DFT results

formula & space group & case & theory & remark & result & expt. \\
\hline
(100)-oriented Ag2HgGeSe2S2 surface & No. 5 & - & r²SCAN & - & surface energy per unit area 0.25 J m⁻² & - \\
GaInB3As5 & No. 8 & - & r²SCAN & - & volume per atom 17.8 Å^3/atom & - \\
GdRhO3 & No. 62 & - & r²SCAN & - & ΔH_f -2.38 eV per atom & - \\
(11-20)-oriented BeZn3S2Se2 surface & No. 160 & 9.5 Å thick & SG4 & - & theoretical direct gap E_g,dir 2.324 eV & - \\
LiVN2 & No. 122 & neutral vanadium antisite on the Li site, calculated in a cell of 40 atoms & r²SCAN+rVV10 & - & net μ_spin per cell 3.926 μB; largest atomic spin magnetic moment 1.482 μB & - \\
ZrTl6 & No. 225 & using the ZrIn6 cell parameters & GGA-PBEsol & - & K_0 84 GPa & - \\
A15 Cr & - & Pd substitutional (12-fold site), site fraction 1/32 & r²SCAN & - & average DOS within approximately ±0.4 eV of the Fermi level 0.796 states/eV per atom & - \\
Fe2Co & No. 164 & (0001) in-plane biaxial strain of +3%, no out-of-plane cell relaxation & GGA-PBEsol & - & net spin moment 2.31 Bohr magnetons per atom & - \\
diamond(001) contacted by NiSb & - & - & r²SCAN & - & specific interface energy γ_i 3.96 J m⁻² & - \\
a-Al0.4O0.6 & - & Ti dopant on an Al site, ⟨…⟩ over sites & HSE & this method failed its lab check; a learned potential made the glass & (+/0) donor level above the valence band 3.31 eV; (+/0) donor level below the conduction band 2.15 eV; (0/−) acceptor level above the valence band 5.25 eV; (0/−) acceptor level below the conduction band 0.21 eV & - \\
AgBiF4 & No. 141 & - & r²SCAN+rVV10 & - & ΔH_f -2.15 eV per atom & - \\
CaAl2O4 & P21/m & at 300 K & r²SCAN & - & cutoff frequency for 50% of the phonon heat transport 115 1/cm; cutoff frequency for 90% of the phonon heat transport 342 1/cm & - \\
Co2Ni6Cu3 & R-3m & - & r²SCAN + SOC & - & local orbital moment on Co for spin quantisation along the c axis 0.073 μB; Co orbital moment for magnetization along the a axis 0.072 μB & - \\
W3CAs & No. 63 & - & HSE & - & theoretical bandgap 0.00 eV & - \\
a-La0.61Si0.39OxNy (N/(N+O) = 0.27) & - & - & a learned potential & - & density (d) 5.206 g/cm3; number density n 65.809 atoms/nm³; mean coordination number (CN) of cations 5.838 & - \\
C14H8Br2F2O2 & No. 14 & - & r²SCAN+rVV10 & - & average C Bader charge 0.23 e; average H Bader charge 0.09 e; average O Bader charge -1.19 e; average Br Bader charge -0.10 e; average F Bader charge -0.68 e & - \\
BiGa(SeO3)3 & No. 19 & - & r²SCAN shifted to the HSE06 gap & - & refractive index n_a at 589 nm 1.98; refractive index for 589 nm light polarised parallel to the b-axis 2.01; RI at 589 nm (along c) 1.98 & - \\
FeVO4 & No. 30 & Ti dopant on a Fe site, site fraction 1/4 & HISS & not the ground state & theoretical largest energy gap near the Fermi level 1.309 eV; theoretical E_gap (HOMO-LUMO) 0.795 eV; net μ_spin per cell 14 μB; largest atomic spin magnetic moment 4.210 μB & undoped FeVO4 (phase I, P-1): band gap = 2.1 eV \\
Be2Si2As3P & C2 & Si vacancy & r²SCAN with HSE06 band edges & further charges may be stable & emission FWHM at room temperature for electron capture in charge state +1 0.31 eV & - \\
C13H21NaO4 & No. 1 & - & r²SCAN+rVV10 & - & splitting of the top two valence bands 0.01 eV & - \\
Cs2K3TlI6 & No. 12 & - & r²SCAN+rVV10 & - & theoretical min. direct gap 3.96 eV; theoretical E_g (with SOC) 3.46 eV & - \\
junction between Ga0.6875In0.3125N and Ga0.875In0.125N on a (0001) ZnO substrate & - & - & HSE06 + SOC & - & conduction band offset (Ga0.875In0.125N relative to Ga0.6875In0.3125N) 0.456 eV; theoretical band gap of Ga0.6875In0.3125N 1.977 eV; theoretical band gap of Ga0.875In0.125N 2.685 eV & - \\
CaPd12 & No. 191 & - & r²SCAN & - & interband ε_2 at 3 eV 12; interband ε_2 at 5 eV 4.6 & - \\
Ca2ZnAl2 & No. 71 & - & r²SCAN & - & real part of the relative permittivity at 633 nm -6.9; imaginary permittivity ε″ at 633 nm 16 & - \\
TaIr & Cmmm & - & r²SCAN & - & volume per atom 16.0 Å^3/atom & TaIr (Pmma): volume = 15.47 Å³/atom (diffraction) \\
InNb3N4 & Pm-3m & wavelength: 633, thickness: 10 & GGA-PBEsol & - & CIELAB b* 36; chroma C* 36; flat-surface solar absorptance 21 %; visible light transmission (VLT) at 10 nm film thickness 57 %; width of the energy window where the principal components of Re ε differ in sign 0.00 eV; 633 nm reflectivity contrast between light polarizations 0 points & - \\
Mn6Ni16Si7 & No. 225 & - & r²SCAN & - & net spin moment 0.00 Bohr magnetons per atom & - \\
Y2Ir4AlSi3 & No. 115 & - & r²SCAN & - & average Y Bader charge 1.83 e; average Ir Bader charge -2.18 e; average Al Bader charge 2.02 e; average Si Bader charge 1.01 e & - \\
Fm-3m YSb(100) on Immm RbO(001) & - & - & r²SCAN+rVV10 & this method failed a lab check: work of separation & work of separation 0.355 J m⁻² & - \\
bcc V & - & -1.5% uniaxial deformation along [111] & AM05 & doubtful: the average over energy may be far from the value at the Fermi level itself, and can even change the other way & average DOS within approximately ±0.2 eV of the Fermi level 1.727 states/eV per atom & - \\
Sn(100) on top of SiC(10−10) (4H type) & - & - & r²SCAN+rVV10 with HSE06 band edges & - & barrier height Φ_Bn 1.60 eV & - \\
Nb4AuIn & No. 65 & - & r²SCAN & - & reflectance at 450 nm 52 %; reflectance at 550 nm 53 %; reflectance at 633 nm 57 %; reflectance at 650 nm 59 % & - \\